When a neutral B-site vacancy in FeCo2B (Pnma) (under boron-rich conditions) is calculated with r²SCAN, the defect formation enthalpy ΔH_f is 1.02 eV.
We ran AM05 on hexagonal CdS (under uniaxial strain of +2% in the [0001] direction) (remark: without LO-TO splitting) and found that its highest-frequency Γ mode without LO–TO splitting is 287 1/cm. Experiment gives CdS (F-43m) a highest zone-centre phonon of 246 cm⁻¹ (film, 4.1 nm, 100 K, in situ resonant Raman).
When interstitial H in GeSb2Te4 (R3m) is calculated with HSE06, the donor level (+/0) above E_v is 0.40 eV and the donor ionization energy (+/0) is 0.00 eV.
We ran r²SCAN on NaScSi (P4/nmm) and found that its calculated energy band gap is 0.73 eV.
We ran r2SCAN with HSE06 band edges on an Y-site vacancy in Y5ScN6 (C2/m) (4g position, fractional coordinates 0, 0.34, 0, growth environment where the defect forms most readily) and found that its formation energy in the +3 charge state with the Fermi level at the valence band maximum is 4.40 eV, its formation energy in the -2 charge state with the Fermi level at the valence band maximum is 7.08 eV and its formation energy in the -3 charge state with the Fermi level at the valence band maximum is 7.11 eV.
We ran HSE06 on the CdZnSe2(112) surface (P-4m2) (terminated by Se over CdZn, from the bulk band edges) and found that its surface electron affinity (EA) is 4.35 eV.
When the Al0.75Ga0.25As–AlAs heterointerface grown on Al0.375Ga0.625As(001) is calculated with HSE06+SOC, the conduction band offset ΔE_c (positive if lower in the first layer) is -0.141 eV, the valence band offset ΔE_v (positive if lower in the second layer) is 0.152 eV, the calculated bandgap of the first layer is 1.969 eV and the calculated bandgap of the second layer is 1.979 eV.
We ran r²SCAN on Ca3Rh6Ge5 (Pmmn) and found that its nearest-neighbour bond length d(Rh–Ge) is 2.39 Å, its nearest-neighbour bond length d(Ca–Ge) is 2.95 Å and its nearest-neighbour bond length d(Ca–Rh) is 3.03 Å.
When Pd7GeSb2 (I4/mmm) is calculated with r²SCAN, the color coordinate L* is 83, the CIELAB red-green coordinate a* is -1, the b* value is 6 and the chroma C* is 6.
When ScMg2Rh (Cmcm) is calculated with r²SCAN, the E_form is -0.44 eV/atom.
We ran r²SCAN on Na2SrMg(PO4)2 (C2/c) and found that its rms vibrational amplitude of O in the a direction at 298 K is 0.108 Å, its O rms displacement from equilibrium along b, ⟨u_b²⟩^(1/2), at 298 K is 0.101 Å and its root-mean-square displacement of oxygen along the c axis at 298 K is 0.097 Å.
We ran r²SCAN on ZrTa4Nb (P-3m1) and found that its calculated energy band gap is 0.00 eV.